α-AgF₂ (Pbca), at 300 K
functional: r2SCAN
lattice contribution to the thermal conductivity along a within one grain of size 100 nm: 3.3 W/m-K
κL ∥ b (within one 100 nm grain): 4.0 W/m-K
c-axis lattice thermal conductivity of a single 100 nm grain: 1.1 W/m-K

amorphous Ge10Sb8Te82
functional: r²SCAN+rVV10
remark: a learned potential made the glass; this method failed its lab check; its conductivities tend to be low
Allen-Feldman thermal conductivity at 600 K: 0.138 W/m-K

Ba₅OS₄ (I4)
functional: r²SCAN+rVV10 and r²SCAN
remark: signs depend on the cell's orientation
d14: -1.2 pC/N
d15: 0.9 pC/N
d31: -1.3 pC/N
d33: 6.0 pC/N

AgC6F5 (Cmcm)
functional: LDA
remark: doubtful: it includes the strain energy of another functional's geometry
E_f: -0.68 eV/atom

Sr-Mg-Au-Sn compound SrMgAuSn₂ (I4̄m2)
functional: r2SCAN
intraband plasma frequency: 4.36 eV
root-mean-square Fermi velocity: 9.38 ×10⁵ m/s
ρλ: 24.6 ×10⁻¹⁶ Ω m²
lowest plasma frequency ωp: 4.02 eV
largest principal value of ωp: 4.52 eV
resistivity × MFP along the best axis: 23.3 ×10⁻¹⁶ Ω m²

Mo3Co2N (P4132)
functional: r2SCAN
imaginary part of the dielectric constant due to interband transitions at 0.5 eV: 98
imaginary part of the dielectric constant due to interband transitions at 0.75 eV: 77
imaginary part of the dielectric constant due to interband transitions at 1 eV: 64
imaginary part of the dielectric constant due to interband transitions at 1.25 eV: 47
imaginary part of the dielectric constant due to interband transitions at 1.5 eV: 43
imaginary part of the dielectric constant due to interband transitions at 2 eV: 37

CGaNSc₃ (P3̄m1), substitutional Cd on the Ga site, 1 in 6
functional: BEEF-vdW
DOS within ~0.4 eV of EF: 0.582 states/eV per atom

tin titanium oxide SnTiO₃ (I4/m)
functional: SevenNet-0 (machine-learned potential)
remark: without LO-TO splitting
highest Γ-point phonon frequency: 773 cm-1
measured: SnTiO3 (R-3): highest zone-centre phonon 706 cm⁻¹ (powder, 300 K, Raman)

ordered Hf₂NiAs₀.₅P₀.₅ (Pm)
functional: r2SCAN
σ_abs/V for a small spherical nanoparticle in water at λ = 400–700 nm: 14 μm²/μm³
σ_abs/V for a small spherical nanoparticle in water at λ = 700–1350 nm: 6.9 μm²/μm³

RhTi7(CO3)16 (P-1)
functional: r2SCAN
calculated band gap Eg: 0.60 eV

Bi12GeO20 (I23)
functional: r2SCAN
static εr: 37.5
measured: static permittivity 38.7

Co2AlGe2 (P2/m)
functional: r²SCAN+rVV10
shear modulus: 90 GPa
Young's modulus E: 230 GPa

Rh-Pt-Cu compound RhPt₂Cu₈ (C2/m)
functional: r2SCAN
E_f: -0.07 eV/atom

rubidium lithium cerium telluride Rb₄LiCe₃Te₈ (R3̄m)
functional: r²SCAN+rVV10
E_f: -1.42 eV/atom

InAlBAs3 (Pmn21), on the lattice of InAlBP3
functional: HSE06
calculated smallest valence-to-conduction band gap at the same k-point: 0.770 eV

AsHgInSe (R3m), n-type carriers
functional: r²SCAN + SOC
remark: The undoped crystal's own electrons and holes change the coefficient by 10 μV/K or more up to 10¹⁸ per cm³ at 300 K, up to 10¹⁸ at 600 K and up to 10¹⁹ at 900 K, and the second set's often at heavier doping and lower temperature too. Those values hang on the gap, and on giving electrons and holes the same relaxation time. r2SCAN can close a real gap
absolute Seebeck coefficient S(T = 300 K) at doping level N = 1e+18 cm⁻³: -93 μV K⁻¹
absolute Seebeck coefficient S(T = 300 K) at doping level N = 1e+19 cm⁻³: -44 μV K⁻¹

Mg-Ag-Sn compound Mg₂Ag₉Sn (P4/mmm)
functional: r2SCAN
shear modulus: 26.7 GPa
Young's modulus E: 72.7 GPa
Poisson's ratio: 0.36
calculated density: 8.80 g/cm3
bulk modulus −V(∂P/∂V): 88.4 GPa
universal anisotropy: 2.3

C16H14O4S (P-1)
functional: r²SCAN+rVV10
EFG tensor eigenvalue Vzz for S: 16.3 ×10²¹ V/m²
η of the EFG at S: 0.52
abs(CQ) for S: 27.3 MHz
highest NQR transition frequency for S: 14.3 MHz

Li2Mg2P3O9N (P213), Cl on O's site, site 12b at 0.01 0.89 0.21
functional: HSE06
(+/-) thermodynamic transition level above the valence band edge: 4.43 eV
(+/-) thermodynamic transition level below the conduction band edge: 3.02 eV

ordered Mg₀.₅Zn₀.₅BeS₂ (P4̄2m), +2% biaxial strain in the (001) plane
functional: HSE06
lowest zone-center optical phonon frequency (negative if imaginary): 117.3 cm-1

copper cobalt tin sulfide CuCo₃Sn₂S₈ (Imm2), at 300 K
functional: r2SCAN
remark: metallic, and in good metals electrons carry most of the heat; the lattice part leaves out scattering by electrons, so may be too high
phonon thermal conductivity: 7.1 W/m-K
κL (isotopically pure): 7.2 W/m-K
lattice thermal conductivity κL for 100 nm grains: 3.3 W/m-K
phonon thermal diffusivity Dph: 3.4 mm²/s
constant-volume volumetric heat capacity ρc_v: 2.08 MJ/(m³ K)
anharmonic phonon line width in % of frequency (heat-capacity-weighted average): 1.4

Ta₀.₅₉Nb₀.₃₆Ba₀.₀₅O₂.₄₂ glass
functional: r²SCAN with HSE06's shift
remark: a learned potential made the glass
calculated Tauc gap: 4.388 eV
n (λ = 633 nm): 2.126

D022 Pt₃V (I4/mmm)
functional: MACE-MPA-0 (machine-learned potential)
lowest zone-center optical phonon frequency (negative if imaginary): 96.77 cm-1

monoclinic InVO4 (C2/m), Ge substituting for In (site 2 of 2), 1 in 4
functional: PBEsol
remark: doubtful
energy of substitution: 1.44 eV

C₂Nb₂SiTa₂ (R3m), -1.2% biaxial strain in the (0001) plane
functional: PBEsol
volume per atom: 13.6 A^3/atom

Ta-Cr-Mn compound Ta₅Cr₄Mn (P4/mmm)
functional: r2SCAN
electronic density of states N(EF) with SO coupling: 0.64 per eV per atom
cohesive energy Ec including the spin-orbit interaction: 5.45 eV/atom

Lu-Co-Al compound Lu₂CoAl₃ (P6₃/mmc)
functional: r2SCAN
shear modulus: 73.1 GPa
Young's modulus E: 175 GPa
Poisson's ratio: 0.20
calculated density: 7.65 g/cm3
bulk modulus −V(∂P/∂V): 96.6 GPa
universal anisotropy: 0.01

Mn₃Pb₃Se₅Te (P3m1)
functional: HSE06
maximum spin magnetic moment on a single atom: 4.560 μB

LaCoSi3 (I4mm)
functional: r2SCAN
unscreened Drude ħω_p: 3.84 eV
minimum Drude plasma frequency over polarization directions: 3.49 eV
energy of the lowest-lying plasmon: 16.03 eV
solar absorptance at zero transmittance: 44 %
T_lum (film thickness 10 nm): 20 %
bandwidth of hyperbolic dispersion: 0.00 eV

B1 GaN
functional: r2SCAN
single-axis rms displacement u_rms (Ga, 298 K): 0.061 Å
single-axis rms displacement u_rms (N, 298 K): 0.068 Å

Zn3(BO3)2 (P-1)
functional: r2SCAN
calculated density: 4.19 g/cm3
formation energy with respect to competing phases: 25 meV atom⁻¹
cohesive energy per atom: 5.16 eV/atom

RbK2NpO5 (Immm)
functional: r2SCAN
ΔE(VB1–VB2): 0.07 eV